Calculated properties

Within DFT-r2SCAN, Cd2 La1 (space group Imma) is found to have a formation energy of -0.41 eV per atom.
Within DFT-PBE, caesium tetrachlorogallate (space group P4/nbm) is found to have a formation energy of -1.56 eV per atom.
Within PW91, antifluorite disodium sulfide (ε_biax = +1.5% in the (110) plane) is found to have an energy relative to the unstrained structure of 1.303 meV/atom and a mean biaxial stress (tension positive) of 0.834 GPa.
Ag1 Au1 Zn2 (space group Fm-3m) was studied in vdW-DF-cx, where its electronic DOS in a window of about ±0.2 eV centered on the Fermi energy equals 0.230 states/eV per atom, its mean Fermi speed equals 14.72 10⁵ m/s, its arithmetic mean of the Voigt and Reuss shear moduli equals 40.03 GPa, its Young's modulus E in the Hill approximation equals 110.3 GPa, its elastic constant C11 equals 163.1 GPa and its elastic constant C12 equals 143.2 GPa.
lithium cyanate (space group Cm) was studied in r2SCAN+rVV10, where its atomic volume equals 10.3 Å^3/atom.
A two-dimensional crystal of S1 Se1 W1 (uniaxial strain εxx = +0.75%, x ∥ shortest lattice vector) was studied in DFT-HSE06, where its theoretical band-gap energy equals 2.29 eV.
Within DFT-HSE06, Cl5 Cu1 Li4 (space group C2/c) is found to have a theoretical band-gap energy of 3.46 eV.
Within DFT-r2SCAN, ThCu2Ge2 (space group I4/mmm) (remark: doubtful: it includes the strain energy of another functional's geometry) is found to have a formation energy of -0.52 eV per atom.
Within PBEsol with the coupling to phonons, Bi2 Cd2 Rb1 (space group I4/mmm) is found to have a Sommerfeld constant γ of 8.66 mJ/(mol K²).
Bi2 S1 Te2 (space group R3m) was studied in HSE06+D3, where its theoretical band-gap energy equals 0.29 eV. In the lab, Bi2 S1 Te2 (R-3m) shows a band gap of 0.22 eV (polycrystal, from the Seebeck coefficient against temperature).
dichlorine hexaoxide (space group P1) was studied in r2SCAN+rVV10, where its formation energy equals 0.12 eV per atom.
Within DFT-r2SCAN, a neutral Al vacancy in Cs2Al2Si3O10 (space group Fdd2) (Al-rich) is found to have a formation energy of 13.30 eV.